Computed values

We ran DFT-r2SCAN on Mg₂ScWS₃O₃ [P1, no. 1] (remark: without LO-TO splitting) and found that its top optical phonon is 906 cm-1.
We ran DFT-PBEsol on SiC [P3m1, no. 156] (remark: without LO-TO splitting) and found that its top optical phonon is 922 cm-1. When SiC (3-layer polytype, F-43m) is measured, the highest zone-centre phonon is 795 cm⁻¹ (Raman).
When BaCu₃Si [P4/nmm, no. 129] is calculated with SevenNet-0 (machine-learned potential) (remark: without LO-TO splitting), the top optical phonon is 297 cm-1.
When SbGaF₆ [R3̄, no. 148] is calculated with WC (remark: without LO-TO splitting), the top optical phonon is 548 cm-1.
We ran PET-OMAD-S (machine-learned potential) on TiMo₂NbC₄ [C2/m, no. 12] (remark: without LO-TO splitting) and found that its top optical phonon is 722 cm-1.
We ran DFT-r2SCAN on Mn₆Ni₁₆Si₇ G-phase (remark: without LO-TO splitting) and found that its top optical phonon is 478 cm-1.
We ran DFT-r2SCAN on Ca₃PIBr₂ [P4/mmm, no. 123] (remark: without LO-TO splitting) and found that its top optical phonon is 237 cm-1.
We ran DFT-r2SCAN on ordered Hf₀.₅Zr₀.₅O₂ [P4/nbm, no. 125] (remark: has imaginary modes; without LO-TO splitting) and found that its top optical phonon is 720 cm-1.
When K2Se2 [P-62m] is calculated with r2SCAN+rVV10 (remark: without LO-TO splitting), the top optical phonon is 267 cm-1.
We ran DFT-PBEsol on TaMo₅ [P3̄m1, no. 164] (remark: without LO-TO splitting) and found that its top optical phonon is 242 cm-1.
We ran r2SCAN+U on MgNiGe₂O₆ [C2/c, no. 15] (remark: without LO-TO splitting) and found that its top optical phonon is 887 cm-1.
When LiGaSbH [P3m1, no. 156] is calculated with SevenNet-l3i5+D3(BJ) (machine-learned potential) (remark: without LO-TO splitting), the top optical phonon is 1493 cm-1.